* TaNb$_2$W$_8$ (C2/m, monoclinic), (001) face, 20.6 Å thick layer: DFT-PBEsol work function φ 3.96 eV
* V$_4$C$_2$P (Cmcm, orthorhombic): DFT (r2SCAN) number of 3d electrons per vanadium atom in filled states 3.9, barycentre of the filled part of the V 3d band referenced to the Fermi energy -2.90 eV, number of 2p electrons per carbon atom in filled states 3.3, barycentre of the filled part of the C 2p band referenced to the Fermi energy -4.60 eV, number of 3p electrons per phosphorus atom in filled states 3.7, barycentre of the filled part of the P 3p band referenced to the Fermi energy -5.14 eV
* CoTeO4 (P2/m): hybrid DFT (HSE06) calculated VBM–CBM gap 2.28 eV [measured: CoTeO4 (dirutile-type monoclinic, P21/c): band gap 2.42 eV (optical absorption spectroscopy)]
* MgPd2Zn (P4/mmm), neutral Pd-on-Zn antisite, 32-atom cell: r2SCAN-L DOS within ~0.4 eV of E$_F$ 0.266 states/eV per atom
* CaPtO$_3$ (110) (Cmcm)/scandium niobate (110) (P2/c) heterointerface: r2SCAN+rVV10 with HSE06 band edges VBM of CaPtO$_3$ relative to ScNbO$_4$ 1.29 eV, CBM of CaPtO$_3$ relative to ScNbO$_4$ -0.74 eV
* CuIn3Sb2Te2 (P-4m2), -1% uniaxial strain along [100]: DFT-PBEsol min. optical phonon freq. at Γ (imag. as negative) 32.46 cm⁻¹
* Cu2Mg2Hg3CdGa2Te10 (C2): r2SCAN+rVV10 calculated VBM–CBM gap 0.64 eV
* β-Al$_{1.25}$In$_{0.25}$Ga$_{0.5}$O$_3$/β-(Al$_{0.75}$In$_{0.25}$)$_2$O$_3$ interface, coherently strained to ($\bar{2}$01)-oriented β-Ga$_2$O$_3$: a dielectric-dependent hybrid + spin-orbit coupling (remark: this method failed a lab check: barrier for holes) VBM of β-Al1.25In0.25Ga0.5O3 relative to β-(Al0.75In0.25)2O3 -0.102 eV